Q: What does TM give for Ni<sub>2</sub>AlB<sub>2</sub> (space group Cmmm) (remark: doubtful: it includes the strain energy of another functional's geometry)?
A: The enthalpy of formation is -0.28 eV per atom.

Task: estimate the r²SCAN result for PtCo<sub>4</sub> (space group I4/m) (remark: doubtful: it includes the strain energy of another functional's geometry).
Answer: enthalpy of formation -0.05 eV per atom

Task: estimate the r²SCAN result for Ge<sub>2</sub>VN<sub>4</sub> (space group P6<sub>3</sub>/mmc).
Answer: enthalpy of formation -0.39 eV per atom

Task: estimate the r²SCAN+rVV10 result for Na<sub>2</sub>C<sub>2</sub>O<sub>4</sub> (space group P-1).
Answer: enthalpy of formation -1.67 eV per atom
In the lab, Na2C2O4 (P21/c) shows a formation enthalpy of -1323 kJ/mol, or -1.714 eV/atom (powder, 298.15 K, solution calorimetry).

Q: What does MACE-MPA-0 (machine-learned potential) give for NaLiSO4 (space group I-4)?
A: The enthalpy of formation is -2.01 eV per atom.

Task: estimate the r²SCAN result for BaLa<sub>2</sub>Ni<sub>3</sub>Sn<sub>6</sub> (space group Cmcm).
Answer: enthalpy of formation -0.63 eV per atom

Task: estimate the RPA@r²SCAN result for CaMg<sub>2</sub>InO (space group P4/mmm).
Answer: enthalpy of formation -1.18 eV per atom

Task: estimate the r²SCAN+U result for Rb4Fe3F12 (space group C2/m).
Answer: enthalpy of formation -2.86 eV per atom